## LaYBiO₂ in I4/mmm, statistically disordered mixed crystal
r²SCAN results
cell volume per atom: 22.1 Å³/atom

## Au₃Ag₄ in Immm
r2SCAN+SOC results
mean density of states in a window of roughly ±0.2 eV centred on EF: 0.230 states/eV per atom

## Cu₅Al₂ in Cccm
r²SCAN results
unscreened plasma frequency: 7.69 eV
root-mean-square Fermi velocity: 9.80 ×10⁵ m/s
ρ·λ: 8.48 ×10⁻¹⁶ Ω m²
lowest Drude plasma frequency: 7.13 eV
ħω_p (max): 8.37 eV
figure of merit ρλ along the optimal transport axis: 7.25 ×10⁻¹⁶ Ω m²

## Gd₃Bi₅O₁₂ in I4̄3m, calculated at 300 K
r²SCAN results
wavenumber below which modes carry 50% of the heat in a polycrystal with 100 nm grains: 31 cm^-1
wavenumber below which modes carry 90% of the heat in a polycrystal with 100 nm grains: 180 cm^-1

## Cs₄IrS₄ in C2/m, uniaxial strain ∥ [100]: +1.5%
r²SCAN results
remark: not the ground state
largest atomic spin magnetic moment: 1.381 μB
energy difference ΔE with respect to the unstrained lattice: 0.368 meV/atom
uniaxial stress (tension positive): 0.218 GPa

## Tb₂CdGe₂ in P4/mbm
r²SCAN results
occupation n_5d per Tb atom: 2.3
mean energy of the filled terbium 5d states measured from the Fermi level: -2.33 eV
occupation n_4d per Cd atom: 9.9
mean energy of the filled cadmium 4d states measured from the Fermi level: -9.18 eV
occupation n_4s per Ge atom: 1.4
mean energy of the filled germanium 4s states measured from the Fermi level: -8.90 eV

## YPd₂Au₅ in Pbam
r²SCAN results
shortest Pd–Au distance: 2.87 Å
dNN(Au–Au): 2.89 Å
shortest Y–Au distance: 2.92 Å

## LiSrIrF₆ in P312
r²SCAN results
distance to the convex hull: 41 meV/atom
atomization energy per atom: 4.57 eV atom⁻¹
ρ: 5.26 g/cm^3
formation energy with SOC: -2.827 eV atom⁻¹

## Se-Ge-Si glass (26 at.% Ge and 5 at.% Si, balance Se)
r2SCAN with HSE06's shift results
remark: a learned potential made the glass; this method failed a lab check: Tauc gap, between like materials
calculated Tauc-plot optical bandgap: 1.587 eV

## GaAl₂ in Pnma
r²SCAN results
unscreened plasma frequency: 10.88 eV
root-mean-square Fermi velocity: 14.2 ×10⁵ m/s
ρ·λ: 6.22 ×10⁻¹⁶ Ω m²
lowest Drude plasma frequency: 10.58 eV
ħω_p (max): 11.16 eV
figure of merit ρλ along the optimal transport axis: 5.97 ×10⁻¹⁶ Ω m²

## Cs2MoSe4 in Pnma
r2SCAN+rVV10 results
phonon cutoff frequency: 367 cm^-1
highest LO phonon frequency at Γ: 367 cm^-1
⟨ωph⟩: 122 cm^-1
Debye temp. (from avg. phonon frequency): 233 K
max. phononic bandgap width: 147 cm^-1
ZPVE: 22.6 meV/atom

## Al₄B₃P₇ in Imm2
PBEsol results
min. optical phonon freq. at Γ (imag. as negative): 87.64 cm^-1

## Al₂SiTe in I4̄2d, Si self-interstitial
r2SCAN+rVV10 with HSE06 band edges results
number of unpaired spins in charge state +2: 0.00
number of unpaired spins in charge state +1: 1
number of unpaired spins in charge state 0: 0.00

## C₁₄H₁₂Ag₂F₆N₄O₄ in P1̄
DD-PBE0 results
calculated direct gap Eg,dir: 6.162 eV

## ZnP₃ in Pmmn
r²SCAN results
ε2 at 3 eV excluding the intraband (Drude) term: 6.3
ε2 at 5 eV excluding the intraband (Drude) term: 18

## Co₉AgCu₂ in P1̄, (001) biaxial strain, ε = -1%
EAM (force field) results
energy difference ΔE with respect to the unstrained lattice: 1.292 meV/atom
⟨σ∥⟩ (tension positive): -1.778 GPa

## NbVRh in Imma
r²SCAN results
E_form: -0.36 eV atom⁻¹

## RhSbSe in P2₁3, I substitutional on Se
HSE06 results
remark: further charges may be stable
(0/+) donor level above the valence band: 1.14 eV
(0/+) donor level below the conduction band: 0.05 eV

## BaCo2(PO4)2 in P-3
r2SCAN+U results
distance to the convex hull: 24 meV/atom
ρ: 3.69 g/cm^3

## LaCuSi in P6₃/mmc
PET-OMat-S (machine-learned potential) results
cell volume per atom: 21.4 Å³/atom
measured: volume = 21.41 Å³/atom (diffraction)

## ZrGe₂–CdSe(101̄0) interface
r2SCAN with HSE06 band edges results
remark: this method failed a lab check: a barrier's change between two contacts on one III–V crystal; this method failed a lab check: a barrier's change between two nitrides or other such compounds on Si or Ge
Schottky barrier height for electrons: 0.189 eV
Schottky barrier height for holes: 1.23 eV

## FeUCl₆ in C2/m
HSE06 results
calculated direct band gap: 3.13 eV

## C2H5N3S2 in P21
r2SCAN+rVV10 shifted to the HSE06 gap results
E_onset (direct absorption, α = 1/μm): 3.36 eV
calculated excess of the optical onset over the energy gap: 0.18 eV
E_onset (direct absorption, α = 10/μm): 3.65 eV
α_dir(589 nm): 0.00 per μm
ideal solar cell efficiency for a 0.5 μm thick absorber with direct absorption only: 2.0 %

## CsPt₂S₃ in R3̄m
r2SCAN+rVV10 shifted to the HSE06 gap results
calculated excess of the optical onset over the energy gap: 0.04 eV
E_onset (direct absorption, α = 10/μm): 2.54 eV
α_dir(589 nm): 0.00 per μm
ideal solar cell efficiency for a 0.5 μm thick absorber with direct absorption only: 17.5 %